Computed values

Crystal, Space group, System, Method, Remark, Electron effective mass [electron masses], experimental value
monoclinic SrBON, P21/c, -, r2SCAN, -, 0.65, -
CBr3F, Pnma, at 1.5 GPa, GLLB-SC, doubtful, 1.50, -
orthorhombic SO2, Aea2, -, HSE12s, -, 2.68, -
Ca3Al3NbSi2O14, P321, -, r2SCAN, -, 3.70, -
monoclinic TiPaTlO5, C2/c, -, r2SCAN, -, 30.00, -
orthorhombic PuAc2H8, Immm, -, r2SCAN, -, 3.60, -
gamma-Mg2GeO4, -, at 5 GPa, r2SCAN+D3(BJ), -, 0.36, -
C6H6CoN8O4, C2/c, -, r2SCAN+rVV10, -, 20.00, -
Ce2TeS2, P-3m1, -, r2SCAN+rVV10, -, 7.00, -
cubic H8N2ClF, F-43m, at 7.5 GPa, PBEsol, -, 0.43, -
monoclinic ScLiK2Cl6, P21/c, -, r2SCAN+rVV10, -, 7.40, -
trigonal Co2Tl3KCl8, P-3m1, -, r2SCAN+U+rVV10, -, 22.00, -
trigonal Sr3O5H4, P-3m1, -, r2SCAN+rVV10, -, 0.49, -
orthorhombic Ga2BPAs2, Imm2, +3% biaxial strain in the (001) plane, r2SCAN+D3(BJ), -, 0.30, -
trigonal CdKSbCl6, P312, -, r2SCAN+rVV10, -, 1.40, -
C12H13NO3S, P21, -, r2SCAN+rVV10, -, 6.60, -
trigonal Nd2O2Se, P-3m1, -, r2SCAN, -, 0.63, -
Tl3Ca2OsO6, C2/m, -, r2SCAN, -, 0.40, -
tetragonal SnCa2GeAs4, I-4, -, r2SCAN, -, 1.37, -
tetragonal Ag2MgGeS4, P-42m, -, MGGAC, -, 0.33, -
Bi2S3, P31c, -, PBEsol, -, 0.22, "Bi2S3 (Pnma): electron mass 0.76 m_e (polycrystal, 3.4e+19 carriers per cm³, 295 K)"
trigonal Ca2BaS3, P-3m1, -, HLE17, -, 0.54, -
monoclinic CdBiSe2Br, C2/m, -, r2SCAN+rVV10, -, 0.31, -
monoclinic C14H18Cl2N2O2Ti, Cc, -, r2SCAN+rVV10, -, 20.00, -
monoclinic HoLi2SbS4, P2/m, -, r2SCAN, -, 0.45, -
trigonal PbSrH2O2ClBr, P3m1, +1.6% uniaxial strain along [11-20], r2SCAN, -, 0.51, -
cubic K3HTe, Pm-3m, -, r2SCAN+rVV10, -, 0.48, -
trigonal BaNaAsF6, P312, -, r2SCAN, -, 1.20, -
groatite (NaCaMn2H2P3O12), -, -, r2SCAN+U, -, 0.50, -
tetragonal Ca2NaAsO, P4/mmm, -, r2SCAN, -, 0.29, -
tetragonal MnLuF6, I4/mmm, -, r2SCAN+U, -, 1.70, -
triclinic C18H12F4MnN2O6, P-1, -, r2SCAN+rVV10, -, 3.90, -